LaYbAl3O7 in P2_1, no. 4; DFT-r2SCAN; plasma energy ħω_p: 0.63 eV; Fermi velocity v_F (rms): 1.27 ×10⁵ m/s; electrical resistivity times electron MFP: 369 ×10⁻¹⁶ Ω m²; smallest intraband plasma frequency: 0.60 eV; maximum plasma frequency: 0.66 eV; resistivity–mean free path product along the best axis: 350 ×10⁻¹⁶ Ω m²
BaPb2Te3 in P-3m1, no. 164; DFT (LDA); theoretical E_g (direct): 1.052 eV
Zr4AuZn3 in Pmm2, no. 25; DFT-r2SCAN; electronic DOS at the Fermi energy: 0.83 per eV per atom
MgRhIrGe in F-43m, no. 216; DFT-r2SCAN; reflectance (λ = 450 nm): 47 %; reflectance (λ = 550 nm): 48 %; reflectance (λ = 633 nm): 49 %; reflectance (λ = 650 nm): 49 %
distorted inverse spinel lithium copper vanadate; DFT-HSE06; theoretical direct gap E_g^dir: 3.46 eV; vs measured: optical gap = 2.15 eV (single crystal, along b, ellipsometry on cooling)
Cs2Pm2ZrS6 in C2/m, no. 12; r²SCAN+rVV10; ΔE_f: -2.06 eV/atom
LiHoSe2 in R-3m, no. 166; DFT-r2SCAN; electron DOS mass m_de: 1.2 m0; N_c at 300 K: 3.1e+19 cm⁻³; energy difference between the first and second conduction bands: 2.56 eV; hole effective mass: 0.77 m0; density of states effective mass of holes: 2.2 m0; effective valence band density of states (300 K): 8.1e+19 cm⁻³
WTeSe in P-6m2, at 300 K; r²SCAN+rVV10; cutoff frequency for 50% of the phonon heat transport: 62 cm^-1; cutoff frequency for 90% of the phonon heat transport: 100 cm^-1
Sr3AlN3 in P2_1/c, no. 14, (11-1) facet; r²SCAN+rVV10; valence band maximum below the vacuum level: 2.12 eV
BaCu2O4 in I4_1/a, no. 88; r²SCAN + spin-orbit coupling (remark: The undoped crystal's own electrons and holes change the coefficient by 10 μV/K or more up to 10¹⁸ per cm³ at 600 K and up to 10²⁰ at 900 K, and the second set's often at heavier doping and lower temperature too. Those values hang on the gap, and on giving electrons and holes the same relaxation time. r2SCAN usually makes a gap too narrow. HSE06 gives these bands a gap of 2.22 eV; The holes are so heavy that they may hop rather than move in bands, which the calculation assumes); conductivity-to-relaxation-time ratio (undoped, a direction, 600 K): 0.0014 ×10¹⁸ per Ω m s; conductivity-to-relaxation-time ratio (undoped, a direction, 900 K): 0.046 ×10¹⁸ per Ω m s; undoped electrical conductivity over relaxation time along the c axis at 600 K: 0.0016 ×10¹⁸ per Ω m s; undoped electrical conductivity over relaxation time along the c axis at 900 K: 0.055 ×10¹⁸ per Ω m s
Mn2Hf3S8 in C2/m, no. 12; DFT-r2SCAN; occupation n_3d per Mn atom: 5.3; band center ε_3d − E_VBM of occupied Mn states: -3.01 eV; occupation n_5d per Hf atom: 2.6; occupation n_3p per S atom: 4.8; band center ε_3p − E_VBM of occupied S states: -3.11 eV
K2AgNpO6 in I4/mmm, no. 139; DFT-r2SCAN; shortest Np–O bond length: 1.86 angstrom; shortest Ag–O bond length: 1.99 angstrom; shortest K–O bond length: 2.90 angstrom
SrCaBiSbO6 in P222; DFT-r2SCAN; occupation n_6s per Bi atom: 1.8; band center ε_6s − E_VBM of occupied Bi states: -8.14 eV; occupation n_6p per Bi atom: 1.3; band center ε_6p − E_VBM of occupied Bi states: -4.56 eV; occupation n_5s per Sb atom: 0.7; band center ε_5s − E_VBM of occupied Sb states: -8.38 eV
IrPt2Ni in Pmmm, no. 47; MN15-L; total magnetic moment per atom: 0.04 μB/atom
NaBiZr2O6 in R3, no. 146; r²SCAN+D3(BJ)-ATM; V/N: 13.5 A^3/atom
Y2TeH4 in R-3m, no. 166; DFT-HSE06; theoretical bandgap energy: 1.83 eV
Zr3ZnN in Cmcm; DFT-r2SCAN; stiffness coefficient c44: 84.4 GPa; stiffness coefficient c55: 84.3 GPa; stiffness coefficient c66: 99.5 GPa
trigonal yttrium oxyfluoride, C-for-O substitution (C(O)); r²SCAN with HSE06 band edges (remark: further charges may be stable); acceptor ionization energy (0/-1): 3.57 eV; acceptor level (0/-1) below E_c: 3.07 eV; double acceptor level (-1/-2) above E_v: 4.29 eV; double acceptor level (-1/-2) below E_c: 2.35 eV
Al2SeS in R3m, no. 160; rev-vdW-DF2; ΔE_f: -0.88 eV/atom
MnGaB in Imma; DFT-r2SCAN; V/N: 11.6 A^3/atom
HfCoP in Pnma, no. 62; r²SCAN + spin-orbit coupling (remark: The undoped crystal's own electrons and holes change the coefficient by 10 μV/K or more up to 10²¹ per cm³ at 300 K, up to 10²¹ at 600 K and up to 10²¹ at 900 K, and the second set's often at heavier doping and lower temperature too. Those values, of which some even have their sign reversed, hang on the overlap, and on giving electrons and holes the same relaxation time. r2SCAN can close a real gap. HSE06 gives these bands no gap); conductivity-to-relaxation-time ratio (undoped, a direction, 300 K): 11 ×10¹⁸ per Ω m s; conductivity-to-relaxation-time ratio (undoped, a direction, 600 K): 13 ×10¹⁸ per Ω m s; conductivity-to-relaxation-time ratio (undoped, a direction, 900 K): 16 ×10¹⁸ per Ω m s; σ_b/τ (undoped, 300 K): 22 ×10¹⁸ per Ω m s; σ_b/τ (undoped, 600 K): 32 ×10¹⁸ per Ω m s; σ_b/τ (undoped, 900 K): 43 ×10¹⁸ per Ω m s
Na2CuIrF7 in Imma, no. 74; DFT-r2SCAN; E above hull: 29 meV/atom; cohesive energy: 3.95 eV/atom; mass per unit volume: 5.19 g/cm3; formation energy per atom including spin-orbit coupling: -2.202 eV/atom
CuNiFe4O8 in C2/m, at 300 K; r²SCAN+U; median mean free path of heat carriers: 120 nm; median velocity of the phonons responsible for heat conduction: 3.7 km s⁻¹; τ_median of heat-conducting phonons: 29 ps
Cd2P3Cl in C2/c, no. 15, hole transport; HSE06 + spin-orbit coupling; highest power factor normalised by the relaxation time at 300 K: 5.8 ×10¹⁰ W/(m K² s); highest power factor normalised by the relaxation time at 600 K: 18 ×10¹⁰ W/(m K² s); highest power factor normalised by the relaxation time at 900 K: 29 ×10¹⁰ W/(m K² s)
RaTiS3 in P63/mmc; r²SCAN+rVV10; total magnetic moment per atom: 0.00 μB/atom
Co2Ni5Cu2 in C2/m, no. 12; DFT-r2SCAN; total magnetic moment per atom: 0.77 μB/atom
Ge0.84375Si0.15625–Ge0.8125Si0.1875 heterointerface, (001) orientation, at the in-plane lattice constant of Si; HSE06 + spin-orbit coupling; conduction band discontinuity ΔE_c (positive if higher in Ge0.8125Si0.1875): -0.0156 eV; valence band discontinuity ΔE_v (positive if higher in Ge0.84375Si0.15625): 0.0343 eV; theoretical band gap of Ge0.84375Si0.15625: 0.552 eV; theoretical band gap of Ge0.8125Si0.1875: 0.571 eV
ZrPt2SSe5 in P3m1, no. 156, +2.25% uniaxial strain along [0001], other dimensions held; rVV10; lowest zone-center optical phonon frequency (negative if imaginary): 21.74 cm^-1
Hf3TiS4Se4, nanosheet; EV93; E_vac − E_CBM: 4.95 eV
CH4LaNaO7P2 in P21/c; DFT-r2SCAN; r2SCAN gap without SOC: 5.53 eV
CaLaAuZn in F-43m, no. 216; DFT-PBEsol; DOS within ~0.2 eV of E_F: 0.684 states/eV per atom; mean carrier speed at the Fermi energy: 4.206 10⁵ m/s; G_Hill: 25.13 GPa; aggregate Young's modulus Y (VRH): 65.99 GPa; elastic stiffness coefficient c11: 86.18 GPa; elastic stiffness coefficient c12: 45.19 GPa
CeSiO4 (cerium(IV) silicate) in I4_1/amd, no. 141, N-for-O substitution (N(O)); DFT-HSE06; donor level (+1/0) above E_v: 1.50 eV; donor ionization energy (+1/0): 1.68 eV; acceptor ionization energy (0/-1): 2.09 eV; acceptor level (0/-1) below E_c: 1.09 eV